Simulation summary

Compound & Space group & Case & lab value & Functional & Remark & Result \\
\hline
YAgTe$_2$ & P-42$_1$m & - & - & r²SCAN and r²SCAN+rVV10 & - & high-frequency dielectric constant ε$_∞$ 9.74; ionic permittivity 7.50; index of refraction 3.12; optical birefringence 0.142; reflectance in the transparent region below the gap 0.265; electronic polarizability 20.8 Å³ per formula unit \\
Ca3ZnIn12 & P4/mmm & - & - & r²SCAN & - & hyperbolic spectral bandwidth Δ(ħω) 0.00 eV; average interband dielectric loss factor ε″ over the 800–2500 nm band 78 \\
Nb$_2$Ni$_3$Pt$_3$ & R32 & - & - & r²SCAN & - & formation energy per atom -0.47 eV atom⁻¹ \\
AgGaSeS & Cc & - & - & r²SCAN+SOC & - & undoped thermopower at 600 K with ∇T along the direction of best electrical conduction -589 μV K⁻¹; undoped thermopower at 900 K with ∇T along the direction of best electrical conduction -474 μV K⁻¹; Seebeck coefficient S of the undoped material at 600 K along the axis of second-highest conductivity -868 μV K⁻¹; Seebeck coefficient S of the undoped material at 900 K along the axis of second-highest conductivity -562 μV K⁻¹; 600 K undoped thermopower along the axis of third-highest σ -777 μV K⁻¹; 900 K undoped thermopower along the axis of third-highest σ -524 μV K⁻¹ \\
Ba$_3$SiS$_5$ & Pnma & at 300 K & - & r²SCAN+rVV10 & - & cutoff frequency for 50% of the phonon heat transport in 100 nm grains 38 cm⁻¹; cutoff frequency for 90% of the phonon heat transport in 100 nm grains 100 cm⁻¹ \\
LiCa$_2$C$_3$H & P4/mbm & - & - & r²SCAN+SOC & - & undoped Seebeck coefficient at 900 K in the density-of-states scattering model 785 μV K⁻¹ \\
AgIn$_{12}$Bi$_3$ & P4/mmm & - & - & r²SCAN & - & hyperbolic spectral bandwidth Δ(ħω) 0.00 eV; average interband dielectric loss factor ε″ over the 800–2500 nm band 79 \\
Sr$_5$Cu$_4$ & P6$_3$/mcm & - & - & r²SCAN & - & PDOS(E$_F$) of strontium 4d orbitals per eV per atom of Sr 0.80; PDOS(E$_F$) of copper 3d orbitals per eV per atom of Cu 0.043 \\
ordered Mg$_{0.75}$Zn$_{0.25}$O & P-43m & substitutional aluminum on the zinc site, in the growth that favours it most & - & r²SCAN with HSE06 band edges & further charges may be stable & formation energy ΔE$_f$ with the Fermi level at the center of the bandgap -0.78 eV \\
ZrMnGa$_5$ & P4/mmm & - & - & r²SCAN & - & plasma energy 3.26 eV; square root of the mean-square Fermi velocity 5.00 ×10⁵ m/s; resistivity–mean free path product (ρλ) 25.5 ×10⁻¹⁶ Ω m²; smallest intraband plasma frequency 2.87 eV; plasma frequency along the direction where it is highest 3.91 eV; electrical resistivity times electron mean free path (ρ·λ) for transport along the best axis 18.1 ×10⁻¹⁶ Ω m² \\
YSb/Ge(100) metal-semiconductor junction & - & - & - & r²SCAN & - & interface energy per unit area 0.85 J m⁻² \\
BaCo on top of ZrO$_2$ & - & - & - & r²SCAN with HSE06 band edges & a learned potential made the glass; doubtful & φ$_{Bp}$ 4.36 eV \\
Sr$_3$Pd$_4$As$_4$ & Immm & - & - & r²SCAN & - & wavelength of the dip in reflectivity 420 nm; minimum reflectance of the dip 28 % \\
RbTlAs$_2$O$_6$ & C2/c & - & - & r²SCAN & - & E$_{hull}$ 25 meV per atom; cohesive energy per atom 4.00 eV atom⁻¹; ρ 4.99 g/cm^3; heat of formation with spin-orbit effects included -1.414 eV atom⁻¹ \\
Sr$_3$SbBO$_3$ & P6$_3$/mmc & vacant oxygen site & - & r²SCAN with HSE06 band edges & - & zero-phonon energy for electron capture at a centre of charge +1 1.96 eV; Franck–Condon shift for electron capture at charge +1 0.90 eV; average phonon energy for electron capture in charge state +1 73 meV; lower-bound Huang-Rhys factor for capture of an electron by the defect with charge +1 12.4; classical activation energy for non-radiative electron capture by a centre of charge +1 0.31 eV; photoluminescence peak energy for radiative recombination of a conduction-band electron with the defect in charge state +1 1.05 eV \\
LaYPt$_2$ & Amm2 & - & - & r²SCAN & - & ρ 10.83 g/cm^3; average nearest-neighbor distance 2.956 Å; unit cell dimension a 4.524 Å; b-axis length 3.879 Å; unit-cell parameter c 10.80 Å; average nearest-neighbor distance at the 9-coordinate Pt site 3.024 Å \\
AuSiAs & C2 & - & - & r²SCAN & - & powder SHG coefficient 145 pm/V; maximum SHG coefficient d for parallel pump and harmonic polarizations 255 pm/V; Miller's delta 0.024 pm/V \\
Nb3Ru2Ir & Cmmm & - & - & r²SCAN & - & average interband dielectric loss factor ε″ over the 800–2500 nm band 19 \\
cristobalite-type boron arsenate & I-4 & - & bulk modulus 49 GPa (powder, high-pressure X-ray diffraction) & r²SCAN & - & dν/dP of the highest-wavenumber mode -0.4 cm-1/GPa; −d ln ω$_{max}$/d ln V -0.02; minimum mode Grüneisen parameter for frequencies at or above 50 cm-1 -0.02; bulk modulus of elasticity 55 GPa \\
Ga$_5$AlAsSb$_5$ & P3m1 & neutral vacant gallium site (site 2 of 5), 36-atom cell, from the pure elements & - & GGA-PBEsol & doubtful & defect formation enthalpy ΔH$_f$ 1.82 eV \\
CuAgAl$_2$S$_2$Se$_2$ & P1 & - & - & PBEsol0 & - & computed smallest direct gap 3.169 eV \\
La$_3$Ga$_2$Si$_4$ & C2/m & - & - & r²SCAN & - & wavelength of the dip in reflectivity 470 nm; minimum reflectance of the dip 42 % \\
RbLiSm2S4 & Cmcm & - & - & r²SCAN+rVV10 & 4f levels left out & E$_{hull}$ 0.0 meV per atom; ρ 4.36 g/cm^3 \\
tetragonal Hf$_2$Si(211)/cubic BP(110) stack & - & - & - & r²SCAN+rVV10 & - & shortest distance across the interface 2.04 Å; interfacial dipole energy -1.09 eV \\
Nd2Hg5 & Ibam & - & - & r²SCAN & - & cell volume per atom 25.5 Å³/atom \\
stannite Cu$_2$CdSnTe$_4$ & - & hole carriers & - & HSE06+SOC & - & Seebeck coefficient at 600 K and a carrier concentration of 1e+18 cm⁻³ 461 μV K⁻¹; Seebeck coefficient at 600 K and a carrier concentration of 1e+19 cm⁻³ 330 μV K⁻¹; Seebeck coefficient at 600 K and a carrier concentration of 1e+20 cm⁻³ 156 μV K⁻¹; Seebeck coefficient at 600 K and a carrier concentration of 1e+21 cm⁻³ 56 μV K⁻¹ \\
NdRu4B4 & I41/acd & - & - & r²SCAN & - & CIELAB lightness 80; color coordinate a* 0.00; yellowness (b*) 3; C*$_{ab}$ 3 \\
In$_6$TeO$_{12}$ & R-3 & - & - & r²SCAN & - & electron effective mass in the ab plane 0.21 m_0; conduction-band effective mass along c 0.23 m_0 \\
K$_2$NaSnF$_8$ & P2/m & - & - & r²SCAN & - & cell volume per atom 17.0 Å³/atom \\
Sn4ZnPbS2Te4 & Cm & - & - & GGA-PBEsol & - & lowest zone-center optical phonon frequency (negative if imaginary) 34.08 cm⁻¹ \\
Ni$_4$CuAl$_3$ & P4/mmm & - & - & MACE-MPA-0 (machine-learned potential) & - & cell volume per atom 11.8 Å³/atom \\
ZrCuSiAs-type LaZnAsO & P4/nmm & oxygen on the arsenic site, in the growth that favours it most & - & r²SCAN with HSE06 band edges & - & formation energy ΔE$_f$ with the Fermi level at the center of the bandgap 1.67 eV \\